Calculated properties

Zn2Fe6C (P4/mmm, no. 123) / DFT (r2SCAN) / shear modulus 45 GPa
barium molybdate(VI) (Cmcm, no. 63) / DFT (PBEsol) / bulk modulus 40 GPa; vs experiment: BaMoO4 (scheelite, I41/a): bulk modulus 56 GPa (high-pressure synchrotron powder X-ray diffraction)
AlIrLa4 (F-43m, no. 216) / DFT (r2SCAN) / net spin moment (with spin-orbit coupling) 0.51 μB per formula unit
Sr3SeTe2 (Immm) / DFT (r2SCAN) / calculated band gap 2.2 eV
MnMgLaGe2 (I-4m2, no. 119) / DFT (r2SCAN) / bulk modulus 72 GPa
Ba4HfTi3O12 (I4mm), electrons / HSE06 with spin–orbit coupling / Seebeck coefficient at 900 K (doping 1e+18 per cm³) -694 μV/K / Seebeck coefficient at 900 K (doping 1e+19 per cm³) -496 μV/K / Seebeck coefficient at 900 K (doping 1e+20 per cm³) -305 μV/K / Seebeck coefficient at 900 K (doping 1e+21 per cm³) -151 μV/K
HgCuNa2F6 (P21/c, no. 14) / r2SCAN+U / energy above hull 29 meV/atom / density 5.27 g/cm³ / formation energy with spin-orbit coupling -2.234 eV/atom
Al4C2SeS (I-4) / hybrid DFT (HSE06) / calculated band gap 2.3 eV
pre-perovskite PbTiO3 (I4/m), interstitial Ti, in the growth that favours it most / r2SCAN with HSE06 band edges (remark: further charges may be stable) / formation energy with Fermi level at valence band top (charge +3) -3.78 eV / formation energy with Fermi level at valence band top (charge +1) 1.75 eV
yavapaiite-type BaSnP2O8 / DFT (r2SCAN) / electrons per atom (filled shells, Ba 5p) 6.0 / band centre from the valence band top (filled shells, Ba 5p) -10.09 eV / electrons per atom (filled shells, Sn 5s) 0.6 / band centre from the valence band top (filled shells, Sn 5s) -8.15 eV / electrons per atom (filled shells, Sn 5p) 0.9 / band centre from the valence band top (filled shells, Sn 5p) -5.66 eV
Sc4CO2N (I4/mmm, no. 139) / DFT (r2SCAN) / nearest neighbours (Sc–C) 2.24 Å / nearest neighbours (Sc–N) 2.24 Å / nearest neighbours (Sc–O) 2.24 Å
TiCoOsAl (F-43m) / hybrid DFT (HSE06) / calculated band gap 1.0 eV
GaZn3Ca3 (C2/m, no. 12) / DFT (r2SCAN) / elastic constant (C11) 64.1 GPa / elastic constant (C12) 29.3 GPa / elastic constant (C13) 30.6 GPa / elastic constant (C22) 71.8 GPa / elastic constant (C23) 25.6 GPa / elastic constant (C33) 70.0 GPa
orthorhombic lanthanum copper oxide (110), a half layer of Cu termination above La / DFT (r2SCAN) / moment within spheres of topmost atoms (Cu) 0.12 μB
vacancy-ordered double perovskite Rb2TeBr6 (Fm-3m) / r2SCAN+rVV10 / elastic constant (C11) 25.0 GPa / elastic constant (C12) 12.8 GPa / elastic constant (C44) 11.0 GPa
IrHf3Sr4O12 (P-1, no. 2) / PBEsol+U / electronic permittivity 5.83 / ionic permittivity 22.9 / refractive index 2.42 / birefringence 0.190 / reflectance below the gap 0.172 / electronic polarisability 38.7 Å³ per formula unit
Ni7Cu2 (P-31m), at 8 GPa / hybrid DFT (HSE06) / calculated band gap 0.0 eV
SrBa2As4 (Fdd2, no. 43) / r2SCAN+rVV10 / bulk over shear modulus 1.94 / longitudinal sound speed 3.60 km/s / transverse sound speed 1.99 km/s / mean sound speed 2.22 km/s / Debye temperature 209 K / minimum lattice thermal conductivity 0.42 W/(m K)
C9H10F6O5 (P21, no. 4) / r2SCAN+rVV10 shifted to the HSE06 gap / refractive index at 589 nm (along b) 1.48 / refractive index at 589 nm (at 4° from c) 1.49 / refractive index at 589 nm (nearly perpendicular to the bc plane) 1.51
OsCrBaO6 (P312, no. 149) / DFT (r2SCAN) / energy above hull 76 meV/atom / cohesive energy 5.43 eV/atom / density 6.06 g/cm³ / formation energy with spin-orbit coupling -2.017 eV/atom
Fd-3m Si(111) on Pbam Pb3O4(110) / r2SCAN+rVV10 with HSE06 band edges / valence offset (film less substrate) 0.20 eV
Sr4Bi2O (I4/mmm), electrons / HSE06 with spin–orbit coupling / Seebeck coefficient at 300 K (doping 1e+18 per cm³) -327 μV/K / Seebeck coefficient at 300 K (doping 1e+19 per cm³) -148 μV/K / Seebeck coefficient at 300 K (doping 1e+20 per cm³) -49 μV/K
CeRh2As2 (P4/nmm) / DFT (r2SCAN) / unscreened plasma energy of free electrons 2.97 eV / least unscreened plasma energy over polarisations 2.31 eV / lowest plasmon 17.37 eV / plasmonic quality −ε1/ε2 at 633 nm 0.01 / sunlight absorbed by an opaque piece 47 % / daylight through a 10 nm film 31 %
ZrGeTe4 (Cmc21, no. 36) / r2SCAN with spin–orbit coupling (remark: The undoped crystal's own electrons and holes change the coefficient by 10 μV/K or more up to 10¹⁹ per cm³ at 600 K and up to 10¹⁹ at 900 K, and the second set's often at heavier doping and lower temperature too. Those values, of which some even have their sign reversed, hang on the gap, and on giving electrons and holes the same relaxation time. r2SCAN usually makes a gap too narrow. HSE06 gives these bands a gap of 0.62 eV) / undoped Seebeck coefficient with scattering by density of states (300 K) 240 μV/K / undoped Seebeck coefficient with scattering by density of states (600 K) 116 μV/K / undoped Seebeck coefficient with scattering by density of states (900 K) 68 μV/K